Simulation summary

PBEsol+DMFT run on Nb2Ta [C2/m] finished: electronic heat capacity coefficient γ = 10.293 mJ/(mol K²)
PBEsol+DMFT run on monoclinic Mg₂Fe₂Ge₂N [C2/m], +1.5% (010) biaxial strain, out-of-plane dimension fixed finished: electronic heat capacity coefficient γ = 12.061 mJ/(mol K²)
PBEsol+DMFT run on cubic TaRu₂Cu [Fm3̄m] finished: electronic heat capacity coefficient γ = 14.108 mJ/(mol K²)
PBEsol+DMFT run on monoclinic V₂Nb₂S₅Se₃ [Pm] finished: electronic heat capacity coefficient γ = 34.21 mJ/(mol K²)
PBEsol+DMFT run on orthorhombic Ni₃Cu₂Zn₃ [Immm] finished: electronic heat capacity coefficient γ = 9.232 mJ/(mol K²)
PBEsol+DMFT run on tetragonal SiNbC₂ [I4₁/amd] finished: electronic heat capacity coefficient γ = 4.640 mJ/(mol K²)
PBEsol+DMFT run on O3-LiMoO₂(101̄0) surface, 4.8 Å thick film finished: electronic heat capacity coefficient γ = 3.060 mJ/(mol K²)
PBEsol+DMFT run on 1T-vanadium(IV) telluride (VTe2) [P3̄m1] finished: electronic heat capacity coefficient γ = 15.324 mJ/(mol K²)
PBEsol+DMFT run on rhombohedral Co₂AgCu₂ [R3̄m] finished: electronic heat capacity coefficient γ = 75.65 mJ/(mol K²)
PBEsol+DMFT run on rhombohedral Ba₂CoGa [R3m], [112̄0] axis strained uniaxially by -0.5% finished: electronic heat capacity coefficient γ = 11.300 mJ/(mol K²)
PBEsol+DMFT run on tetragonal HfNb₂Pt [P4₂/mmc] finished: electronic heat capacity coefficient γ = 6.368 mJ/(mol K²)
PBEsol+DMFT run on ScNiGa5 [P4/mmm] finished: electronic heat capacity coefficient γ = 5.873 mJ/(mol K²)
PBEsol+DMFT run on CuWS4 [P2/c], at 2 GPa finished: electronic heat capacity coefficient γ = 8.124 mJ/(mol K²)
PBEsol+DMFT run on hexagonal LuNi₃Si₂ [P6/mmm], biaxially strained by +1% in the (0001) plane finished: electronic heat capacity coefficient γ = 9.228 mJ/(mol K²)
PBEsol+DMFT run on Nb4CuIn [I422] finished: electronic heat capacity coefficient γ = 12.024 mJ/(mol K²)
PBEsol+DMFT run on monoclinic Co₈Ni₂Pt [C2/m] finished: electronic heat capacity coefficient γ = 204.1 mJ/(mol K²)
PBEsol+DMFT run on rhombohedral SrNiAuZn [R3m] finished: electronic heat capacity coefficient γ = 4.828 mJ/(mol K²)
PBEsol+DMFT run on rock-salt vanadium(IV) carbide (VC) finished: electronic heat capacity coefficient γ = 3.102 mJ/(mol K²) [expt.: Sommerfeld coefficient = 3.14 mJ/(mol K²) (nearly stoichiometric composition)]
PBEsol+DMFT run on cubic CrAl₁₂ [Im3̄] finished: electronic heat capacity coefficient γ = 9.98 mJ/(mol K²)
PBEsol+DMFT run on tetragonal RhIn₂ [I4/mcm] finished: electronic heat capacity coefficient γ = 3.702 mJ/(mol K²)
PBEsol+DMFT run on monoclinic Y₂Ni₂CGe₂ [C2/m] finished: electronic heat capacity coefficient γ = 11.669 mJ/(mol K²)
PBEsol+DMFT run on tetragonal NiAg₆Zn [P4/mmm] finished: electronic heat capacity coefficient γ = 15.264 mJ/(mol K²)
PBEsol+DMFT run on cubic Ni₃In [Pm3̄m], [001] axis strained uniaxially by +2.4% finished: electronic heat capacity coefficient γ = 26.804 mJ/(mol K²) [expt.: Ni3In (P63/mmc): Sommerfeld coefficient = 51.6 mJ/(mol K²) (with the phonons' share taken from Ni₃Sn, at a low temperature, from the heat capacity, on a sintered polycrystal)]
PBEsol+DMFT run on rhombohedral NiB₄ [R3̄m], biaxially strained by +1.6% in the (0001) plane finished: electronic heat capacity coefficient γ = 2.035 mJ/(mol K²)
PBEsol+DMFT run on B2 TiCo [Pm3̄m], +3% (110) biaxial strain, out-of-plane dimension fixed finished: electronic heat capacity coefficient γ = 12.076 mJ/(mol K²)
PBEsol+DMFT run on tetragonal ZrTiSn [I4/mmm] finished: electronic heat capacity coefficient γ = 11.769 mJ/(mol K²)
PBEsol+DMFT run on tetragonal TaNbS [P4mm], 1/1 SL finished: electronic heat capacity coefficient γ = 4.926 mJ/(mol K²)
PBEsol+DMFT run on orthorhombic AgNiIn₂Bi₂ [F222] finished: electronic heat capacity coefficient γ = 8.340 mJ/(mol K²)
PBEsol+DMFT run on 1T-nickel ditelluride (NiTe2) [P3̄m1] finished: electronic heat capacity coefficient γ = 4.404 mJ/(mol K²) [expt.: Sommerfeld coefficient = 5.7 mJ/(mol K²) (at low temperatures, from the heat capacity, on a single crystal)]
PBEsol+DMFT run on tetragonal Zr₄FeCu₃ [P4/mmm] finished: electronic heat capacity coefficient γ = 33.304 mJ/(mol K²)
PBEsol+DMFT run on monoclinic Zr₂NiSi₂(010) surface [C2/m], 3.9 Å thick film finished: electronic heat capacity coefficient γ = 5.045 mJ/(mol K²)
PBEsol+DMFT run on tetragonal Ta₂CrZn [P4/mmm] finished: electronic heat capacity coefficient γ = 3.328 mJ/(mol K²)